First-principles data

Task: estimate the HSEsol result for scacchite (manganese(II) chloride).
Answer: theoretical VBM–CBM gap 5.04 eV

Q: What does r2SCAN give for Al2AuCr (Pm)?
A: The theoretical VBM–CBM gap is 0.00 eV.

Q: What does LMBJ give for Ga2ZnGeN4 (Pm) (same cell size and shape as ZnAl2GeN4)?
A: The theoretical VBM–CBM gap is 2.17 eV.
As measured, unstrained Ga2ZnGeN4 (alloy, P63mc) has a band gap of 3.02 eV.

Task: estimate the PBEsol result for In2ScLaN4 (C2/m).
Answer: theoretical VBM–CBM gap 1.51 eV

Q: What does HSE06 give for ilmenite lithium niobate (+4.5% [1-100]/[11-20] shear strain)?
A: The theoretical VBM–CBM gap is 5.44 eV.
In the lab, unstrained LiNbO3 (R3c) shows a band gap of 4.0 eV (approximate).

Q: What does HSE06 give for Rb3Sc(AsO4)2 (P-3m1)?
A: The theoretical VBM–CBM gap is 5.78 eV.

Q: What does PBEsol+DMFT give for Fe4ReV (F-43m) (+2% (001) biaxial strain, out-of-plane dimension fixed)?
A: The theoretical VBM–CBM gap is 0.00 eV.

Task: estimate the HSE06 result for the (101) surface plane of CuCo2Zr2 (P4/mbm) (12.2 Å thick film).
Answer: theoretical VBM–CBM gap 0.00 eV